Computed values

Task: estimate the GGA-PBEsol result for Mg$_{2}$Pb$_{4}$S$_{3}$Se$_{3}$ (Cm).
Answer: calculated lowest direct bandgap 0.543 eV

Task: estimate the r²SCAN+rVV10 result for Tl2ZrBr2Cl4 (C2/m).
Answer: m$_{h}$* along b 1.2 m₀, effective mass of holes at 6° to the bc-plane normal 1.6 m₀ and valence-band hole effective mass at an angle of 6° to c 2.8 m₀

Task: estimate the r²SCAN result for La$_{3}$Pd$_{7}$Ag$_{2}$ intermetallic (R$\bar{3}$m).
Answer: absorption cross section per unit volume of a small sphere in water from 400 to 700 nm 15 μm²/μm³ and absorption cross section per unit volume of a small sphere in water from 700 to 1350 nm 5.0 μm²/μm³

Experiment gives unstrained SiC (3-layer polytype, F-43m) a highest zone-centre phonon of 795 cm⁻¹ (Raman).
Task: estimate the GGA-PBEsol result for 4H-silicon carbide (-0.5% biaxial strain in the (10-10) plane) (remark: without LO-TO splitting).
Answer: highest-frequency Γ mode without LO–TO splitting 918 cm^-1

Q: What does r²SCAN give for Mg$_{2}$RuFeO$_{6}$ (magnesium ruthenium iron oxide) (R3) (R3 order with 77% unlike pairs) (remark: doubtful: the cells may be in different spin or electronic states, so their differences needn't come from the stated change)?
A: The energy measured from that of the R3 ordering with an unlike-pair fraction of 100% is -93.65 meV per atom.

Task: estimate the GGA-PBEsol result for AuRhS2 (P2/c).
Answer: average distance between Rh and its 6 nearest neighbours 2.353 Å

Q: What does OFR2 give for a Bi atom occupying a Nb lattice site (BiNb) in NbPd$_{2}$ intermetallic (Immm) (1 in 9)?
A: The DOS near E$_{F}$ (about ±0.4 eV) is 0.685 states/eV per atom.

Task: estimate the r²SCAN result for NbIrSi (niobium iridium silicide) (Pnma).
Answer: Nb phonon band center 181 cm^-1, Ir phonon band center 143 cm^-1 and Si phonon band center 376 cm^-1

Q: What does r²SCAN+U give for CeUVO$_{6}$ (cerium uranium vanadium oxide) (P$\bar{3}$1c)?
A: The unsigned on-site spin magnetic moment (Ce, w/ SOC) is 0.93 Bohr magnetons, the unsigned on-site spin magnetic moment (V, w/ SOC) is 1.47 Bohr magnetons and the total spin mag. moment incl. SO coupling is 2.97 μB per formula unit.

Task: estimate the r²SCAN+rVV10 result for 2H-molybdenum diselenide (P6$_{3}$/mmc).
Answer: mean α$_{L}$ (1000 K) 7.6 ppm/°C and mean α$_{L}$ (1300 K) 7.6 ppm/°C

Q: What does r²SCAN+rVV10 and r²SCAN give for Ba$_{2}$YInTe$_{5}$ (barium yttrium indium telluride) (Cmc2$_{1}$)?
A: The mean polar LO phonon energy is 17 meV.

Q: What does r²SCAN give for Zr$_{3}$Ni$_{8}$Cu intermetallic (R3m)?
A: The unscreened plasma energy of the conduction electrons is 2.30 eV, the minimum Drude plasma frequency over polarization directions is 1.78 eV, the lowest plasmon energy is 10.37 eV, the Q$_{LSP}$ (−ε′/ε″) at 633 nm is 0.29, the solar absorptance of an opaque sample is 36 % and the fraction of daylight transmitted by a 10-nm-thick film is 20 %.

Q: What does r²SCAN+rVV10 give for BaPdSnSb (Cmcm)?
A: The ε″ (interband, 3 eV) is 7.5 and the ε″ (interband, 5 eV) is 6.7.

Q: What does PET-OMAD-S (machine-learned potential) give for ScHfPtZn (P4mm)?
A: The frequency of the lowest Γ-point optical mode (negative values denote imaginary frequencies) is 89.59 cm^-1.

Q: What does r²SCAN give for Fe$_{2}$Pd$_{5}$Cu intermetallic (I4/mmm)?
A: The volume is 14.0 A^3/atom.

Task: estimate the r²SCAN result for Zr$_{4}$Pt intermetallic (I4/mmm).
Answer: intensity reflection coefficient at 450 nm 56 %, intensity reflection coefficient at 550 nm 57 %, intensity reflection coefficient at 633 nm 61 % and intensity reflection coefficient at 650 nm 62 %